{"formula": "La₂ZrO₂", "sg": "I4/mmm, No. 139", "xc": "DFT (PBEsol)", "a [angstrom]": 3.919, "lattice parameter c [angstrom]": 15.71, "density [g/cm3]": 5.522, "average nearest-neighbor distance [angstrom]": 2.634}
{"formula": "Mg₃Al₂Si₃O₁₂", "sg": "Ia3̄d, No. 230", "xc": "revPBE", "a [angstrom]": 11.650, "experiment": "a = 11.459 Å (garnet, 298 K, X-ray diffraction)"}
{"formula": "W", "xc": "BLYP", "a [angstrom]": 3.220, "experiment": "a = 3.165 Å (cubic, 293 K, asymmetric X-ray film method)"}
{"formula": "Pb₇Se₃Te₄", "sg": "Cm, No. 8", "xc": "DFT (r2SCAN)", "a [angstrom]": 7.815, "lattice constant b [angstrom]": 4.512, "lattice parameter c [angstrom]": 25.90}
{"formula": "Ag2CdGeSe3Te", "sg": "Cm", "xc": "hybrid DFT (HSE06)", "a [angstrom]": 8.586, "lattice constant b [angstrom]": 8.428, "lattice parameter c [angstrom]": 7.494, "density [g/cm3]": 5.670, "average nearest-neighbor distance [angstrom]": 2.516, "conventional-cell β [deg]": 124.2}
{"formula": "Ba3NiSb2O9", "sg": "P63mc", "xc": "HSE06+D3", "a [angstrom]": 5.736, "lattice parameter c [angstrom]": 14.171, "experiment": "a = 5.837, c = 14.392 Å (hexagonal elpasolite, X-ray diffraction)"}
{"formula": "Na₂MnTeO₆", "sg": "R3, No. 146", "case": "Se-on-O substitution (3-fold site), sublattice concentration 1/24", "xc": "DFT (r2SCAN)", "a [angstrom]": 5.190, "lattice parameter c [angstrom]": 16.20, "avg. dopant–NN distance (2 neighbors) [angstrom]": 2.413, "lattice volume change on a per-atom basis [%]": 4.489}
{"formula": "Zr₂TaSiC₄", "sg": "P3m1, No. 156", "xc": "DFT (r2SCAN)", "a [angstrom]": 3.406, "lattice parameter c [angstrom]": 11.39, "density [g/cm3]": 6.378, "average nearest-neighbor distance [angstrom]": 2.040, "minimum first-shell distance around C [angstrom]": 1.969, "distance from C to its farthest first-shell neighbor [angstrom]": 2.194}
{"formula": "Ti₅Si", "sg": "R32, No. 155", "xc": "DFT (r2SCAN)", "a [angstrom]": 5.033, "lattice parameter c [angstrom]": 13.27, "density [g/cm3]": 4.578, "average nearest-neighbor distance [angstrom]": 2.729, "smallest interatomic separation [angstrom]": 2.674}
{"formula": "titanite-type CaSi₂O₅", "xc": "PBE0", "a [angstrom]": 6.366, "lattice constant b [angstrom]": 8.381, "lattice parameter c [angstrom]": 6.572, "β [deg]": 113.60, "experiment": "a = 6.342 Å (single crystal, single-crystal X-ray diffraction at room pressure, on the paper's own axes)"}
{"formula": "IrPdNi₂Si₂", "sg": "P4mm, No. 99", "case": "Bi-on-Si substitution (next to 1 Ir, 4 Ni and 4 Pd), sublattice concentration 1/8", "xc": "DFT (r2SCAN)", "a [angstrom]": 3.544, "lattice parameter c [angstrom]": 6.172, "avg. dopant–NN distance (9 neighbors) [angstrom]": 2.642, "lattice volume change on a per-atom basis [%]": 4.757}
{"formula": "In₄AsSb₃", "sg": "Pmm2, No. 25", "xc": "DFT (r2SCAN)", "a [angstrom]": 4.558, "lattice constant b [angstrom]": 9.137, "lattice parameter c [angstrom]": 6.432, "density [g/cm3]": 5.575, "average nearest-neighbor distance [angstrom]": 2.748, "minimum first-shell distance around Sb [angstrom]": 2.817}
{"formula": "SiS2", "sg": "Pna21", "xc": "DFT (r2SCAN)", "a [angstrom]": 5.885, "lattice constant b [angstrom]": 7.793, "lattice parameter c [angstrom]": 5.797, "density [g/cm3]": 2.304, "average nearest-neighbor distance [angstrom]": 2.129, "experiment": "SiS2 (Ibam): density 2020 kg/m³ (298 K)"}
{"formula": "PdNiAuIn", "sg": "Pmmm", "case": "-3% biaxial strain in the (001) plane", "xc": "DFT (r2SCAN)", "a [angstrom]": 3.672, "lattice constant b [angstrom]": 3.889, "lattice parameter c [angstrom]": 4.239, "density [g/cm3]": 13.08, "average nearest-neighbor distance [angstrom]": 2.674, "minimum first-shell distance around Au [angstrom]": 2.674}
{"formula": "TiAl3-type Pd3In", "sg": "I4/mmm", "case": "Ti substituting for Pd (site 2 of 2), 1 in 24", "xc": "DFT (r2SCAN)", "a [angstrom]": 4.071, "lattice parameter c [angstrom]": 7.753, "avg. dopant–NN distance (12 neighbors) [angstrom]": 2.801, "lattice volume change on a per-atom basis [%]": 0.508}
{"formula": "CH₃GeNO", "sg": "Pnma, No. 62", "case": "pressure: 6 GPa", "xc": "HSE06+D3", "a [angstrom]": 7.407, "lattice constant b [angstrom]": 5.781, "lattice parameter c [angstrom]": 6.429, "density [g/cm3]": 2.839, "average nearest-neighbor distance [angstrom]": 1.365, "minimum first-shell distance around Ge [angstrom]": 1.499, "experiment": "CH3GeNO (Pnma): a = 8.01, b = 6.67, c = 6.97 Å (single crystal, 178 K, single-crystal X-ray diffraction, on the paper's own axes)"}
{"formula": "rock-salt CsH", "sg": "Fm-3m", "xc": "HSE06+D3", "a [angstrom]": 6.206, "experiment": "a = 6.39 Å (rock salt)"}
{"formula": "WO₂F₂", "sg": "Pmc2₁, No. 26", "xc": "r2SCAN+rVV10", "a [angstrom]": 6.452, "lattice constant b [angstrom]": 3.878, "lattice parameter c [angstrom]": 7.668, "density [g/cm3]": 4.394, "average nearest-neighbor distance [angstrom]": 1.792}
{"formula": "BeHgZn₂Se₄", "sg": "R3m, No. 160", "case": "+3% [0001] uniaxial strain", "xc": "DFT (r2SCAN)", "a [angstrom]": 3.955, "lattice parameter c [angstrom]": 41.06, "density [g/cm3]": 5.878, "average nearest-neighbor distance [angstrom]": 2.420, "minimum first-shell distance around Be [angstrom]": 2.247, "distance from Be to its farthest first-shell neighbor [angstrom]": 2.383}
{"formula": "Zn2MoO4(TeO3)", "sg": "P21", "xc": "DFT (PBE)", "a [angstrom]": 5.210, "lattice constant b [angstrom]": 8.763, "lattice parameter c [angstrom]": 7.397, "β [deg]": 100.94}
{"formula": "akimotoite (MgSiO₃)", "case": "Cd-on-Si substitution, sublattice concentration 1/8", "xc": "hybrid DFT (HSE06)", "a [angstrom]": 4.812, "lattice parameter c [angstrom]": 13.62, "avg. dopant–NN distance (6 neighbors) [angstrom]": 2.089, "lattice volume change on a per-atom basis [%]": 4.198}
{"formula": "Sc2HfN2", "sg": "R-3m", "xc": "DFT (r2SCAN)", "a [angstrom]": 3.215, "lattice parameter c [angstrom]": 23.75}
{"formula": "layered hexagonal MgMoN₂", "case": "Cr-on-Mo substitution, Cr doping level: 12.5%", "xc": "DFT (r2SCAN)", "a [angstrom]": 2.896, "lattice parameter c [angstrom]": 10.49, "avg. dopant–NN distance (6 neighbors) [angstrom]": 2.074, "lattice volume change on a per-atom basis [%]": -1.254}
{"formula": "MnCoRuSn", "sg": "Pmmm", "xc": "DFT (PBEsol)", "a [angstrom]": 3.134, "lattice constant b [angstrom]": 4.180, "lattice parameter c [angstrom]": 4.239, "density [g/cm3]": 9.978, "average nearest-neighbor distance [angstrom]": 2.612}